{"formula": "NbVCr₂Al₂", "sg": "P-3m1, #164", "xc": "r2SCAN meta-GGA", "remark": "the magnetic order is undecided", "largest local moment [Bohr magnetons]": 3.10, "magnetic polarization J [T]": 0.13, "spin polarization ratio at the Fermi energy (absolute value) [%]": 85, "energy by which FM order is favored over the best competing order [meV per magnetic atom]": -106.7}
{"formula": "V₂ZnSn₂", "sg": "P3m1, #156", "xc": "r2SCAN meta-GGA", "largest local moment [Bohr magnetons]": 1.75, "magnetic polarization J [T]": 0.10, "spin polarization ratio at the Fermi energy (absolute value) [%]": 8, "energy by which FM order is favored over the best competing order [meV per magnetic atom]": -86}
{"formula": "ScMgNi₅", "sg": "P3m1, #156", "xc": "r2SCAN meta-GGA", "remark": "the magnetic order is undecided", "largest local moment [Bohr magnetons]": 0.50, "magnetic polarization J [T]": 0.15, "spin polarization ratio at the Fermi energy (absolute value) [%]": 28, "energy by which FM order is favored over the best competing order [meV per magnetic atom]": -1}
{"formula": "AgGaSiO₅", "sg": "P1, #1", "xc": "r2SCAN meta-GGA", "largest local moment [Bohr magnetons]": 0.58, "magnetic polarization J [T]": 0.00}
{"formula": "CoAgSnGe2", "sg": "P3121", "xc": "r2SCAN meta-GGA", "remark": "the magnetic order is undecided", "largest local moment [Bohr magnetons]": 0.13, "magnetic polarization J [T]": 0.02, "spin polarization ratio at the Fermi energy (absolute value) [%]": 4, "energy by which FM order is favored over the best competing order [meV per magnetic atom]": 0.0}
{"formula": "FeScO3", "sg": "P63cm", "xc": "r2SCAN+U", "largest local moment [Bohr magnetons]": 3.85, "magnetic polarization J [T]": 0.00, "energy by which FM order is favored over the best competing order [meV per magnetic atom]": -178.6, "experiment": "FeScO3 (R3c): ordered moment = 3.71 μB (for Fe, 5 K, neutron powder diffraction)"}
{"formula": "CoVWN₄", "sg": "Imm2, #44", "xc": "r2SCAN meta-GGA", "largest local moment [Bohr magnetons]": 2.19, "magnetic polarization J [T]": 0.31, "energy by which FM order is favored over the best competing order [meV per magnetic atom]": 47}
{"formula": "Ti₃S₄F", "sg": "P2₁/c, #14", "xc": "r2SCAN+rVV10", "largest local moment [Bohr magnetons]": 0.62, "magnetic polarization J [T]": 0.00}
{"formula": "Ba₅As₃O", "sg": "I4/mcm, #140", "xc": "r2SCAN+rVV10", "largest local moment [Bohr magnetons]": 0.26, "magnetic polarization J [T]": 0.00, "energy by which FM order is favored over the best competing order [meV per magnetic atom]": -5}
{"formula": "Mg10Ni5Sc4O21", "sg": "C2/m", "xc": "HSE06 hybrid DFT", "largest local moment [Bohr magnetons]": 1.69, "magnetic polarization J [T]": 0.00}
{"formula": "Ti₃Mn₂Hg", "sg": "P4/mmm, #123", "xc": "r2SCAN meta-GGA", "largest local moment [Bohr magnetons]": 2.89, "magnetic polarization J [T]": 0.00, "spin polarization ratio at the Fermi energy (absolute value) [%]": 0.00, "energy by which FM order is favored over the best competing order [meV per magnetic atom]": -43}
{"formula": "YCr2As3", "sg": "R-3c", "xc": "r2SCAN+rVV10", "remark": "the magnetic order is undecided", "largest local moment [Bohr magnetons]": 3.12, "magnetic polarization J [T]": 0.61, "spin polarization ratio at the Fermi energy (absolute value) [%]": 78, "energy by which FM order is favored over the best competing order [meV per magnetic atom]": 4}
{"formula": "LaMnFeCrN₄", "sg": "P3₁, #144", "xc": "r2SCAN meta-GGA", "largest local moment [Bohr magnetons]": 3.38, "magnetic polarization J [T]": 0.23, "spin polarization ratio at the Fermi energy (absolute value) [%]": 100}
{"formula": "NiW₂O₆", "sg": "Immm, #71", "xc": "r2SCAN+U", "largest local moment [Bohr magnetons]": 1.60, "magnetic polarization J [T]": 0.00, "spin polarization ratio at the Fermi energy (absolute value) [%]": 100, "energy by which FM order is favored over the best competing order [meV per magnetic atom]": -69}
{"formula": "Er2Mn2Fe15", "sg": "R-3m", "xc": "r2SCAN meta-GGA", "remark": "4f moments left out", "largest local moment [Bohr magnetons]": 3.56, "magnetic polarization J [T]": 1.98, "spin polarization ratio at the Fermi energy (absolute value) [%]": 64, "energy by which FM order is favored over the best competing order [meV per magnetic atom]": 46}
{"formula": "YFeSc₂O₆", "sg": "Ibca, #73", "xc": "r2SCAN+U", "largest local moment [Bohr magnetons]": 3.97, "energy by which FM order is favored over the best competing order [meV per magnetic atom]": -7}
{"formula": "FeIn₈Ga₇Sb₁₆", "sg": "I-42m, #121", "xc": "r2SCAN+rVV10", "largest local moment [Bohr magnetons]": 3.45, "magnetic polarization J [T]": 0.00, "energy by which FM order is favored over the best competing order [meV per magnetic atom]": -43}
{"formula": "ScIrO4", "sg": "P21/c", "xc": "r2SCAN meta-GGA", "largest local moment [Bohr magnetons]": 0.68, "magnetic polarization J [T]": 0.00, "energy by which FM order is favored over the best competing order [meV per magnetic atom]": -47}
{"formula": "Y₂N", "sg": "R-3m, #166", "xc": "r2SCAN meta-GGA", "largest local moment [Bohr magnetons]": 0.13, "magnetic polarization J [T]": 0.00, "spin polarization ratio at the Fermi energy (absolute value) [%]": 0.00, "energy by which FM order is favored over the best competing order [meV per magnetic atom]": -15}
{"formula": "Mn₄CoNi₃Ge₄", "sg": "Pm, #6", "xc": "r2SCAN meta-GGA", "remark": "the magnetic order is undecided", "largest local moment [Bohr magnetons]": 3.69, "magnetic polarization J [T]": 0.00, "spin polarization ratio at the Fermi energy (absolute value) [%]": 0.00, "energy by which FM order is favored over the best competing order [meV per magnetic atom]": -1.1}
{"formula": "MnAlZrO₅", "sg": "P-1, #2", "xc": "r2SCAN+U", "remark": "the magnetic order is undecided", "largest local moment [Bohr magnetons]": 3.34, "magnetic polarization J [T]": 0.26, "energy by which FM order is favored over the best competing order [meV per magnetic atom]": -2}
{"formula": "Ba₄NiO₅", "sg": "P4/nmm, #129", "xc": "r2SCAN+U", "largest local moment [Bohr magnetons]": 1.62, "magnetic polarization J [T]": 0.00, "energy by which FM order is favored over the best competing order [meV per magnetic atom]": -16}
{"formula": "Sc₃TiB₈", "sg": "Cmmm, #65", "xc": "r2SCAN meta-GGA", "largest local moment [Bohr magnetons]": 0.06, "magnetic polarization J [T]": 0.02, "spin polarization ratio at the Fermi energy (absolute value) [%]": 11}
{"formula": "Hf₅RhGa₂", "sg": "I4/mcm, #140", "xc": "r2SCAN meta-GGA", "remark": "the magnetic order is undecided", "largest local moment [Bohr magnetons]": 0.09, "magnetic polarization J [T]": 0.06, "spin polarization ratio at the Fermi energy (absolute value) [%]": 17, "energy by which FM order is favored over the best competing order [meV per magnetic atom]": 3}